r2SCAN+U run on ZnMnWO6 (space group P42nm), 300 K finished: median phonon MFP for thermal transport = 47 nm, median group velocity vg of the heat carriers = 3.4 km/s, median relaxation time τ of the heat carriers = 13 ps
r²SCAN run on Nb12Ga3Sn (space group Pmmm) finished: free-carrier plasma frequency = 3.07 eV, r.m.s. Fermi speed = 2.18 ×10⁵ m/s, ρ0λ product = 12.5 ×10⁻¹⁶ Ω m², lowest Drude plasma frequency = 2.98 eV, Drude plasma energy (maximum over directions) = 3.13 eV, product of bulk resistivity and mean free path (ρ0λ) along the optimal axis = 12.0 ×10⁻¹⁶ Ω m²
r2SCAN+U+rVV10 run on Cs3Fe2Br9 (space group P63/mmc) finished: shortest Fe–Br bond length = 2.45 angstrom, shortest Cs–Br bond length = 3.76 angstrom
r²SCAN run on LaPS (space group Pnma), 300 K (remark: metallic, and in good metals electrons carry most of the heat; the lattice part leaves out scattering by electrons, so may be too high) finished: a-axis lattice thermal conductivity = 3.4 W/(m K), κL,b = 9.7 W/(m K), lattice thermal conductivity along [001] = 7.0 W/(m K)
r2SCAN+rVV10 run on Mn2Al (space group I4/mmm) finished: B0 = 93 GPa
r²SCAN run on SrCu3S3 (space group R-3) finished: EFG tensor eigenvalue Vzz for Sr = -3.45 ×10²¹ V/m², Sr-site field-gradient asymmetry parameter = 0.00, Sr quadrupolar coupling constant CQ (absolute value) = 25.4 MHz, highest zero-field quadrupole resonance frequency of the Sr nuclei = 4.24 MHz, EFG tensor eigenvalue Vzz for Cu = 1.29 ×10²¹ V/m², Cu-site field-gradient asymmetry parameter = 0.30
HSE run on wurtzite GaN (space group P63mc), As–C defect pair (As(N)–C(Ga)) (remark: As_N–C_Ga(+1) can rearrange into a lower defect; As_N–C_Ga can rearrange into a lower defect) finished: metastable (+/2+) CTL above the VBM = 0.03 eV, metastable (+/2+) CTL below the CBM = 3.16 eV
B1WC run on delafossite AgAlO2 (space group R-3m), +1.6% equibiaxial strain in (10-10) finished: calculated E_gap = 2.68 eV [experiment: unstrained AgAlO2 (3-layer polytype, R-3m): band gap = 3.2 eV (powder, diffuse reflectance)]
r2SCAN+rVV10 run on SiN0.562 glass (density 2.818 g/cm³) (remark: a learned potential made the glass; this method failed its lab check; its conductivities tend to be low) finished: vibrational thermal conductivity at 100 K in the Allen–Feldman model = 0.459 W/(m K), vibrational thermal conductivity at 150 K in the Allen–Feldman model = 0.682 W/(m K), vibrational thermal conductivity at 200 K in the Allen–Feldman model = 0.832 W/(m K), vibrational thermal conductivity at 250 K in the Allen–Feldman model = 0.933 W/(m K), vibrational thermal conductivity at 400 K in the Allen–Feldman model = 1.08 W/(m K), vibrational thermal conductivity at 500 K in the Allen–Feldman model = 1.13 W/(m K)
r²SCAN run on Cs2CeO3 (space group Cmc21) finished: effective hole mass along the crystallographic c axis = 3.2 m₀, a-axis hole mass mh,a = 10 m₀, hole effective mass along b = 12 m₀
r²SCAN run on La2UPuN6 (space group P21/c) finished: mean Bader basin volume V_Bader of La = 19.2 Å^3, mean Bader basin volume V_Bader of U = 15.0 Å^3, mean Bader basin volume V_Bader of Pu = 14.6 Å^3, mean Bader basin volume V_Bader of N = 14.0 Å^3
r2SCAN+U run on MnTaO5 (space group Pnma) finished: electron effective mass for density of states calculations = 4.4 m₀, conduction-band effective DOS at 300 K = 2.3e+20 cm^-3, gap to the next-higher conduction band in the same spin channel = 0.04 eV, mh* = 4.5 m₀, effective hole mass for density of states calculations = 5.8 m₀, Nv at 300 K = 3.5e+20 cm^-3
r²SCAN run on Fe3Mo/amorphous ZrO2 interface (remark: a learned potential made the glass) finished: vacuum work function of the separated metal slab = 4.162 eV, unrelaxed W_sep = 2.628 J/m2
the RPA on the volume (on r2SCAN's orbitals) run on YCu4Al2 (space group I4/mmm) finished: volume in the random-phase approximation = 14.95 Å³/atom
r²SCAN run on Fe3Te4 (space group R-3) finished: N(EF) with SOC = 0.44 per eV per atom
r2SCAN with HSE06 band edges run on AgCd2AlO4 (space group I-42m), Ag antisite on the Cd site (Ag(Cd)) (remark: further charges may be stable) finished: ZPL energy for electron capture by the 0 charge state = 0.41 eV, structural relaxation energy after a defect of charge 0 captures an electron = 0.59 eV, mean phonon energy ħω for electron capture at q = 0 = 49 meV, classical barrier for nonradiative electron capture in the 0 charge state = 0.01 eV
r2SCAN+U run on TiRuF6 (space group R-3) finished: Ru quadrupolar coupling constant CQ (absolute value) = 13.2 MHz, highest zero-field quadrupole resonance frequency of the Ru nuclei = 3.96 MHz, EFG tensor eigenvalue Vzz for F = 11.2 ×10²¹ V/m², F-site field-gradient asymmetry parameter = 0.16
r2SCAN with HSE06 band edges run on Bi2Si3O9 (space group P63/m), interstitial H atom (H(i)) finished: (−/+) CTL above the VBM = 3.55 eV, (−/+) CTL below the CBM = 1.54 eV
GGA-PBEsol run on Pt4CuAl3 (space group C2/m), Sn incorporated on the Al sublattice (Sn(Al)) (next to 4 Al and 8 Pt), 1/12 substitution finished: substitutional energy = 2.35 eV
r2SCAN+U run on ZnFeCrO4 (space group Imma) finished: Zn RMS displacement per axis at 0 K = 0.040 angstrom, Fe RMS displacement per axis at 0 K = 0.039 angstrom, Cr RMS displacement per axis at 0 K = 0.036 angstrom, O RMS displacement per axis at 0 K = 0.051 angstrom
r²SCAN run on Cd3(BO3)(PO4) (space group Pna21) finished: Cd 4d electron count per atom (filled states) = 9.9, occupied Cd 4d band centre relative to the VBM = -6.32 eV, B 2p electron count per atom (filled states) = 1.0, occupied B 2p band centre relative to the VBM = -4.08 eV, P 3p electron count per atom (filled states) = 1.1, occupied P 3p band centre relative to the VBM = -5.16 eV
r2SCAN with spin–orbit coupling run on Cd2OSe (space group I-42d), electrons (remark: The undoped crystal's own electrons and holes change the coefficient by 10 μV/K or more up to 10¹⁸ per cm³ at 600 K and up to 10¹⁹ at 900 K, and the second set's often at heavier doping and lower temperature too. Those values hang on the gap, and on giving electrons and holes the same relaxation time. r2SCAN usually makes a gap too narrow. HSE06 gives these bands a gap of 0.81 eV) finished: Seebeck coefficient (1e+18 cm⁻³ doping, 300 K) = -163 uV/K, Seebeck coefficient (1e+19 cm⁻³ doping, 300 K) = -55 uV/K
r²SCAN run on CaNiAl4 (space group Pmma) finished: Ni quadrupolar coupling constant CQ (absolute value) = 5.79 MHz, highest zero-field quadrupole resonance frequency of the Ni nuclei = 3.12 MHz
r2SCAN+rVV10 run on KMnTe2 (space group I-4m2) finished: density of electronic states at εF = 0.37 per eV per atom